Calculated properties

- K2PS5 (P-1, triclinic): r2SCAN+rVV10 shear modulus 9.0 GPa, Young's modulus 23.2 GPa, Poisson ratio 0.29, density 2.13 g/cm³, hydrostatic bulk modulus 17.7 GPa, universal anisotropy index 1.4
- Sr2CaPbSe4 (P2/m, monoclinic): r2SCAN+rVV10 mean electron mass 0.45 m_e
- Sb3Cl14Br (I4/m): r2SCAN+rVV10 mean electron mass 0.39 m_e
- MnFe3Ir12 (P4/mmm, tetragonal): r2SCAN largest spin moment within a sphere 3.38 μB
- Sc6CN2 (C2/m, monoclinic): r2SCAN (remark: metallic, and in good metals electrons carry most of the heat) bulk over shear modulus 1.65, longitudinal sound speed 7.24 km/s, transverse sound speed 4.19 km/s, mean sound speed 4.65 km/s, Debye temperature 544 K, minimum lattice thermal conductivity 1.3 W/(m K)
- NdPaC2 (R-3m), (10-14) surface: r2SCAN adsorption energy of whole N2 in r2SCAN -0.53 eV
- RhPtZnGa (Pmmm, orthorhombic): r2SCAN electrons per atom (filled shells, Rh 4d) 8.6, band centre from the Fermi level (filled shells, Rh 4d) -2.59 eV, electrons per atom (filled shells, Pt 5d) 9.1, band centre from the Fermi level (filled shells, Pt 5d) -3.78 eV, electrons per atom (filled shells, Zn 3d) 10, band centre from the Fermi level (filled shells, Zn 3d) -7.49 eV
- Rb2SeBr6 (Fm-3m): r2SCAN+rVV10 mean Bader basin volume (Rb) 28.4 Å³, mean Bader basin volume (Se) 15.6 Å³, mean Bader basin volume (Br) 35.7 Å³
- HfNbP (Pnma, orthorhombic): r2SCAN mean interband ε2 from 800 to 2500 nm 34
- YAlC (Cmcm, orthorhombic), electron transport: HSE06 + SOC highest power factor over relaxation time (300 K) 1.4 ×10¹⁰ W/(m K² s), highest power factor over relaxation time (600 K) 3.8 ×10¹⁰ W/(m K² s), highest power factor over relaxation time (900 K) 5.5 ×10¹⁰ W/(m K² s)
- AgAlIn2 (Amm2, orthorhombic): WC theoretical band gap 0.00 eV
- TiCu6Zn6 (Immm): r2SCAN net moment 0.00 μB/atom
- Na2TeO4 (disodium tellurate) (I4/mmm, tetragonal): r2SCAN volume 12.9 Å³/atom; vs measured: Na2TeO4 (Pbcn): volume 13.22 Å³/atom (diffraction)
- bilayer with GaTe on top of HfSSe: r2SCAN+rVV10 binding energy 13.04 meV/Å², spacing 3.637 Å, interface dipole -0.121 eV
- La4WSi5O18 (P1, triclinic), spin-paired calculation: r2SCAN density 4.93 g/cm³, cohesive energy 6.66 eV/atom
- CsY2F7 (Cmmm): evGW0 from r2SCAN least direct gap by evGW0 11.46 eV
- NaLiNbBr6 (P-31c, trigonal): HSE06 sizes of the largest moments within atomic spheres (Nb) 0.70 μB
- Ir3PdSi4 (Pm, monoclinic): r2SCAN mean Bader basin volume (Ir) 19.7 Å³, mean Bader basin volume (Pd) 16.6 Å³, mean Bader basin volume (Si) 9.8 Å³
- Pd6AgZn (P4/mmm, tetragonal): r2SCAN unscreened plasma energy of free electrons 6.11 eV, least unscreened plasma energy over polarisations 6.05 eV, plasmonic quality −ε1/ε2 at 633 nm 0.58, sunlight absorbed by an opaque piece 29 %, daylight through a 10 nm film 26 %, width of hyperbolic range 0.00 eV
- MgCr2S4 (magnesium thiochromite) (P-3m1, trigonal): r2SCAN+rVV10 theoretical least direct gap 1.51 eV
- C5H4AgF3N2O3S (C2/c, monoclinic): r2SCAN+rVV10 mean Bader charge (F) -0.67 e
- CuAl2-type diiron boride: r2SCAN permittivity at 633 nm (ε2) 22
- Sc4MgCu2Au (R-3m): r2SCAN resistivity times mean free path along worst axis 15.6 ×10⁻¹⁶ Ω m²
- Cs2RbBi (P63/mmc, hexagonal): r2SCAN+rVV10 electrons per atom (filled shells, Cs 5p) 6.0, band centre from the valence band top (filled shells, Cs 5p) -10.03 eV, electrons per atom (filled shells, Rb 4p) 6.0, band centre from the valence band top (filled shells, Rb 4p) -12.40 eV, electrons per atom (filled shells, Bi 6s) 1.8, band centre from the valence band top (filled shells, Bi 6s) -8.91 eV